Crystal & Space group & Functional & Electronic dielectric permittivity ε_el (r2SCAN meta-GGA) & observed \\
\hline
tetragonal AlPO4 & No. 82 & r2SCAN & 1.80 & AlPO4 (P3221): electronic permittivity 2.32 (in the basal plane, optical value quoted from Weber's handbook) \\
high-pressure delta-V2O5 & - & r2SCAN & 8.09 & V2O5 (Pmmn): electronic permittivity 4 \\
orthorhombic KCuThS3 & No. 63 & r2SCAN & 5.15 & - \\
tetragonal Tl6SCl4 & No. 128 & r2SCAN & 6.20 & - \\
Zn2GeSe4 & P-42m & r2SCAN & 7.19 & - \\
tetragonal LiBaPO4 & No. 82 & r2SCAN & 2.66 & - \\
tetragonal LiSiBO4 & No. 82 & r2SCAN & 2.61 & - \\
orthorhombic Ca3In2N4 & No. 58 & r2SCAN & 6.67 & - \\